DFT results

We ran DFT (r2SCAN) on ScOs2 (P63/mmc) and found that its distance to the convex hull is 0.0 meV/atom, its cohesive energy (E_coh) is 7.18 eV/atom, its D(EF) is 0.88 per eV per atom, its unenhanced Sommerfeld coefficient γ is 6.21 mJ/(mol K²), its density is 14.26 g/cm3 and its E_form (SOC) is -0.448 eV/atom. In the lab, ScOs2 (P63/mmc) shows a Sommerfeld coefficient of 12.69 mJ/(mol K²) (from the heat capacity, on a polycrystal).

We ran DFT (r2SCAN) on ScMo3B4 (Amm2) and found that its distance to the convex hull is 50 meV/atom, its cohesive energy (E_coh) is 6.29 eV/atom, its D(EF) is 0.35 per eV per atom, its unenhanced Sommerfeld coefficient γ is 6.64 mJ/(mol K²) and its density is 7.30 g/cm3.

We ran DFT (r2SCAN) on Hf5NiSn3 (P63/mcm) and found that its distance to the convex hull is 42 meV/atom, its cohesive energy (E_coh) is 5.59 eV/atom, its D(EF) is 0.79 per eV per atom, its unenhanced Sommerfeld coefficient γ is 16.74 mJ/(mol K²), its density is 11.89 g/cm3 and its E_form (SOC) is -0.457 eV/atom.

We ran PBEsol+DMFT on CsRbV2As4 (F-43m) and found that its Sommerfeld coefficient γ is 10.360 mJ/(mol K²).

When Sc2Ni2Be (C2/c) is calculated with DFT (r2SCAN), the distance to the convex hull is 13 meV/atom, the cohesive energy (E_coh) is 4.64 eV/atom, the D(EF) is 0.72 per eV per atom, the unenhanced Sommerfeld coefficient γ is 8.55 mJ/(mol K²) and the density is 4.91 g/cm3.

We ran PBEsol+DMFT on the (100) surface of Ni3Sb (I4/mmm) (3.7 Å film) and found that its Sommerfeld coefficient γ is 19.060 mJ/(mol K²).

When CuCdAlS3 (Cm) is calculated with DFT (r2SCAN), the min. optical phonon freq. at Γ (imag. as negative) is 59.99 cm^-1, the average linear CTE at room temperature is 7.117 ppm/K, the Gruneisen gamma at room temperature is 0.902, the heat capacity at room temperature under constant pressure is 133.80 J/(mol K) and the entropy at 298.15 K is 182.70 J/(mol K).

We ran PBEsol+DMFT on Au2AgNiIn2 (C2) (+3% biaxial strain in the (010) plane) and found that its Sommerfeld coefficient γ is 8.214 mJ/(mol K²).

When a-Si0.06As0.27Te0.49S0.18 is calculated with r2SCAN+rVV10 (remark: a learned potential made the glass), the vibrational entropy at 300 K is 5.15 k_B per atom and the vibrational zero-point energy is 27.5 meV/atom.

We ran r2SCAN+rVV10, harmonic on Sb3TeSe3 (I-43m) and found that its upper limit of the r2SCAN phonon spectrum is 171 cm^-1, its lattice vibrational entropy (r2SCAN, T = 298 K) is 333.2 J/(mol K), its most negative vibrational frequency with the r2SCAN meta-GGA (0 if all frequencies are real) is 0 cm^-1, its RMS displacement of Te along one axis at 0 K (r2SCAN) is 0.0446 Å, its average vibrational frequency of Te (r2SCAN) is 93 cm^-1 and its ⟨F⟩_Te (r²SCAN) is 78 N/m.

We ran PET-MAD, harmonic, on a structure that the potential relaxed and DFT didn't on Zr6Si (Fmmm) and found that its MLIP ratio of the top to the bottom of the first phonon gap (1 if gapless) is 1.06, its EZP (ML potential) is 29.8 meV/atom and its vibrational entropy at 298 K from a machine-learning potential is 242.9 J/(mol K).

When orthorhombic ScRuSi (spin-orbit: if heavy) is calculated with r2SCAN with the coupling to phonons, the Sommerfeld coefficient γ (r2SCAN, SOC-corrected where applicable) is 10.33 mJ/(mol K²). Measurements on it find a Sommerfeld coefficient of 12.09 mJ/(mol K²) (from 1.8 to 6 K, from the heat capacity, on a polycrystal).